With PBEsol+DMFT, we obtain for LiAgRuH6 (P-6m2) a Sommerfeld constant of 8.316 mJ/(mol K²).
With DFT-r2SCAN, we obtain for Mg$_{14}$CoGa (Amm2, no. 38) an energy above the convex hull of 83 meV per atom, an atomisation energy per atom of 1.93 eV/atom, a density of states at the Fermi energy of 0.36 per eV per atom, a Sommerfeld parameter γ from the bare DOS at E$_F$ of 13.6 mJ/(mol K²) and a mass density of 2.32 g/cm3.
With r2SCAN+U, we obtain for MnVF$_6$ (P$\bar{1}$, no. 2) a vib. entropy (50 K) of 17.6 J/(mol K), a vib. entropy (100 K) of 58.4 J/(mol K), a vib. entropy (200 K) of 136.8 J/(mol K), a vib. entropy (298 K) of 199.2 J/(mol K), a vib. entropy (600 K) of 325.6 J/(mol K) and a vib. entropy (1000 K) of 424.0 J/(mol K).
With DFT-r2SCAN, we obtain for Rh$_2$GaAl (Fm$\bar{3}$m, no. 225) an energy above the convex hull of 2 meV per atom, an atomisation energy per atom of 5.27 eV/atom, a density of states at the Fermi energy of 0.25 per eV per atom, a Sommerfeld parameter γ from the bare DOS at E$_F$ of 2.36 mJ/(mol K²) and a mass density of 9.41 g/cm3.
With DFT-r2SCAN, we obtain for Sc$_2$Pd$_4$GaSi (Amm2, no. 38) an energy above the convex hull of 11 meV per atom, an atomisation energy per atom of 4.90 eV/atom, a density of states at the Fermi energy of 0.32 per eV per atom, a Sommerfeld parameter γ from the bare DOS at E$_F$ of 6.08 mJ/(mol K²) and a mass density of 7.88 g/cm3.
With DFT-r2SCAN, we obtain for In2TiO5 (Pnma) a volume V at T = 300 K of 12.02 Å3/atom, a ρ(300 K) of 6.17 g/cm3, a bulk modulus K$_0$ in the static approximation of 180 GPa, a bulk modulus B at 0 K of 176 GPa, a bulk modulus B at 300 K of 174 GPa and an isobaric heat capacity at 300 K of 156.8 J/(mol K). Experiment gives it a density of 6280 kg/m³, or 6.28 g/cm³.
With r2SCAN+U, we obtain for SrV$_6$O$_{11}$ (Cc, no. 9) a heat capacity at constant volume (50 K) of 36 J/(mol K), a heat capacity at constant volume (100 K) of 119 J/(mol K), a heat capacity at constant volume (200 K) of 265 J/(mol K), a heat capacity at constant volume (298 K) of 342 J/(mol K), a heat capacity at constant volume (600 K) of 416 J/(mol K) and a heat capacity at constant volume (1000 K) of 437 J/(mol K).
With DFT-r2SCAN, we obtain for CaZn2Si2 (P4/nmm) an energy above the convex hull of 48 meV per atom, an atomisation energy per atom of 3.17 eV/atom, a density of states at the Fermi energy of 0.16 per eV per atom, a Sommerfeld parameter γ from the bare DOS at E$_F$ of 1.95 mJ/(mol K²) and a mass density of 4.21 g/cm3.
Calculations on La$_2$AsS (P4/mmm, no. 123) with DFT-r2SCAN yield a lowest q = 0 optical phonon frequency ν$_{opt}$ (minus sign if imaginary) of 85.70 cm-1, an orientation-averaged linear thermal expansion coefficient α$_L$(300 K) of 9.422 10⁻⁶/K, an in-plane (⊥ c) coefficient of linear thermal expansion at 300 K of 10.24 10⁻⁶/K, an α$_c$ at 300 K of 7.787 10⁻⁶/K, a mean Gruneisen parameter ⟨γ⟩ (300 K) of 1.494 and a heat capacity at 300 K under constant pressure of 97.68 J/(mol K).
Calculations on Mg$_2$PtZn (I$\bar{4}$m2, no. 119) with DFT-r2SCAN yield an energy above the convex hull of 64 meV per atom, an atomisation energy per atom of 3.19 eV/atom, a density of states at the Fermi energy of 0.24 per eV per atom, a Sommerfeld parameter γ from the bare DOS at E$_F$ of 2.28 mJ/(mol K²), a mass density of 8.06 g/cm3 and a ΔE$_f$ with SOC of -0.534 eV/atom.
With DFT-r2SCAN, we obtain for NbVAu (P$\bar{1}$, no. 2) an energy above the convex hull of 87 meV per atom, an atomisation energy per atom of 4.92 eV/atom, a density of states at the Fermi energy of 0.76 per eV per atom, a Sommerfeld parameter γ from the bare DOS at E$_F$ of 5.40 mJ/(mol K²), a mass density of 11.53 g/cm3 and a ΔE$_f$ with SOC of -0.097 eV/atom.
Calculations on GaMnCu$_2$Te$_4$ (I-42m, No. 121) with r2SCAN+rVV10 yield a vib. entropy (50 K) of 56.0 J/(mol K), a vib. entropy (100 K) of 136.0 J/(mol K), a vib. entropy (200 K) of 252.8 J/(mol K), a vib. entropy (298 K) of 327.2 J/(mol K), a vib. entropy (600 K) of 464.0 J/(mol K) and a vib. entropy (1000 K) of 565.6 J/(mol K).
Calculations on ScNi$_4$Sn (F$\bar{4}$3m, no. 216) with DFT-r2SCAN yield an energy above the convex hull of 0.0 meV per atom, an atomisation energy per atom of 4.70 eV/atom, a density of states at the Fermi energy of 0.72 per eV per atom, a Sommerfeld parameter γ from the bare DOS at E$_F$ of 10.20 mJ/(mol K²), a mass density of 8.28 g/cm3 and a ΔE$_f$ with SOC of -0.378 eV/atom.
Calculations on Y$_3$Pd$_4$As$_4$ (Immm, no. 71) with PBEsol+DMFT yield a Sommerfeld constant of 8.15 mJ/(mol K²).
With PET-OMAD-S (machine-learned potential), we obtain for hexagonal close-packed strontium (Sr) an absolute entropy at 298.15 K of 54.27 J/(mol K). Experimentally, Sr (Fm-3m) has a standard entropy of 55 J/(mol K) (298.15 K, evaluated compilation).
With DFT-r2SCAN, we obtain for Pt$_{12}$Si$_5$ (P4/n, no. 85) an energy above the convex hull of 92 meV per atom, an atomisation energy per atom of 5.99 eV/atom, a density of states at the Fermi energy of 0.31 per eV per atom, a Sommerfeld parameter γ from the bare DOS at E$_F$ of 12.6 mJ/(mol K²), a mass density of 16.35 g/cm3 and a ΔE$_f$ with SOC of -0.569 eV/atom. When Pt12Si5 (P4/n) is measured, the density is 16.83 g/cm³ (α, high-temperature, Pt12Si5 type).
With PBEsol+DMFT, we obtain for Pt$_2$VS$_6$ (C2/m, no. 12) a Sommerfeld constant of 40.194 mJ/(mol K²).
With DFT-r2SCAN, we obtain for TmAgGe (P$\bar{6}$2m, no. 189) an energy above the convex hull of 0.0 meV per atom, a density of states at the Fermi energy of 0.10 per eV per atom, a Sommerfeld parameter γ from the bare DOS at E$_F$ of 0.69 mJ/(mol K²) and a mass density of 9.73 g/cm3.
With PBEsol+DMFT, we obtain for CoPt$_2$ (Immm, no. 71) (constrained to the RhPt$_2$ lattice) a Sommerfeld constant of 54.54 mJ/(mol K²).
Calculations on a (010)-oriented surface of LaYCo$_2$ (Amm2, no. 38) (film thickness 10.0 Å) with PBEsol+DMFT yield a Sommerfeld constant of 11.984 mJ/(mol K²).
Calculations on NbWMo$_4$ (C2/m, no. 12) with DFT-r2SCAN yield an energy above the convex hull of 4 meV per atom, an atomisation energy per atom of 6.22 eV/atom, a density of states at the Fermi energy of 0.48 per eV per atom, a Sommerfeld parameter γ from the bare DOS at E$_F$ of 6.78 mJ/(mol K²), a mass density of 11.41 g/cm3 and a ΔE$_f$ with SOC of -0.064 eV/atom.
With DFT-r2SCAN, we obtain for Y$_3$RhPt$_2$Al$_2$Sn (Amm2, no. 38) an energy above the convex hull of 51 meV per atom, an atomisation energy per atom of 5.52 eV/atom, a density of states at the Fermi energy of 0.76 per eV per atom, a Sommerfeld parameter γ from the bare DOS at E$_F$ of 16.20 mJ/(mol K²), a mass density of 8.52 g/cm3 and a ΔE$_f$ with SOC of -1.113 eV/atom.
Calculations on a (10$\bar{1}$1)-oriented surface of NiCu (R$\bar{3}$m, no. 166) (film thickness 6.4 Å) with PBEsol+DMFT yield a Sommerfeld constant of 29.96 mJ/(mol K²).
With PBEsol+DMFT, we obtain for YZrNb$_2$Ge$_2$ (P4mm, no. 99) a Sommerfeld constant of 9.912 mJ/(mol K²).
With PBEsol+DMFT, we obtain for Ti2HfIr2CoAl2 (P-4m2) a Sommerfeld constant of 15.744 mJ/(mol K²).
With harmonic phonons in HSE06 (as a correction to r2SCAN's), we obtain for AlAsO4 (P2/c) a phonon entropy at 298 K calculated with the HSE06 hybrid functional of 66.0 J/(mol K), a C$_V$ (298 K, harmonic, HSE06) of 94.2 J/(mol K), an upper-to-lower edge frequency ratio of the lowest phonon band gap (HSE06, 1 if no gap) of 1, a HSE06 highest zone-center phonon frequency without the non-analytical correction of 860 cm-1, a minimum phonon frequency ω$_{min}$ from the HSE06 hybrid functional (negative if imaginary, otherwise 0) of 0 cm-1 and a lowest HSE06 optical phonon frequency at Γ (negative if imaginary) of 236 cm-1.
Calculations on WMo$_3$Te$_2$Se$_4$S$_2$ (P3m1, no. 156) with r2SCAN+rVV10 yield an energy above the convex hull of 79 meV per atom, an atomisation energy per atom of 4.63 eV/atom, a density of states at the Fermi energy of 0.06 per eV per atom, a Sommerfeld parameter γ from the bare DOS at E$_F$ of 1.8 mJ/(mol K²), a mass density of 7.26 g/cm3 and a ΔE$_f$ with SOC of -0.595 eV/atom.
With PBEsol+DMFT, we obtain for Pd5Ag (P4/mmm) a Sommerfeld constant of 28.764 mJ/(mol K²).
With DFT-r2SCAN, we obtain for AgMn$_2$S$_4$ (Fd$\bar{3}$m, no. 227) an energy above the convex hull of 0.0 meV per atom, an atomisation energy per atom of 3.72 eV/atom, a density of states at the Fermi energy of 0.37 per eV per atom, a Sommerfeld parameter γ from the bare DOS at E$_F$ of 6.16 mJ/(mol K²) and a mass density of 4.32 g/cm3.
Calculations on Sc3Co2Ga (P4/mmm) with PBEsol+DMFT yield a Sommerfeld constant of 17.490 mJ/(mol K²).
With DFT-r2SCAN, we obtain for ScFeGa$_2$ (Cmcm, no. 63) an energy above the convex hull of 81 meV per atom, an atomisation energy per atom of 3.99 eV/atom, a density of states at the Fermi energy of 0.37 per eV per atom, a Sommerfeld parameter γ from the bare DOS at E$_F$ of 3.48 mJ/(mol K²) and a mass density of 6.24 g/cm3.
With DFT-r2SCAN, we obtain for Y10Ga3Te3 (P-62m) an energy above the convex hull of 36 meV per atom, an atomisation energy per atom of 4.42 eV/atom, a density of states at the Fermi energy of 0.59 per eV per atom, a Sommerfeld parameter γ from the bare DOS at E$_F$ of 22.1 mJ/(mol K²), a mass density of 5.75 g/cm3 and a ΔE$_f$ with SOC of -0.883 eV/atom.